According to r2SCAN, Mg3Se2Te (P3m1) has a mean atomic volume of 29 Å³ per atom.
In the lab, ZnTeO3 (Pbca) shows a volume of 14.46 Å³/atom (diffraction). At the r2SCAN level, ZnTeO3 (Pbca) shows a mean atomic volume of 14 Å³ per atom.
At the PBEsol level, Nb4W3Mo2 (P-3m1, No. 164) shows a mean atomic volume of 16 Å³ per atom.
According to PBE0, CsAuF4 (Immm, No. 71) has a mean atomic volume of 20 Å³ per atom.
At the PBEsol level, HgTlBiSnBr4 (Cm, No. 8) (remark: doubtful: it relaxed to a cell whose proportions differ from the given one's by over 8%) shows a mean atomic volume of 35 Å³ per atom.
As measured, Cr3S4 (C2/m) at ambient pressure has a volume of 15.71 Å³/atom (diffraction). At the SevenNet-0 (machine-learned potential) level, Cr3S4 (R-3, No. 148) (P = 8 GPa) shows a mean atomic volume of 15 Å³ per atom.
According to PBEsol, Fe4NiAl2 (R-3m) (at 2 GPa) has a mean atomic volume of 11 Å³ per atom.
Measurements on CO2 (Pa-3) find a volume of 14.82 Å³/atom (150 K, diffraction). According to r2SCAN+D4, CO2 (P42/mnm, No. 136) has a mean atomic volume of 14 Å³ per atom.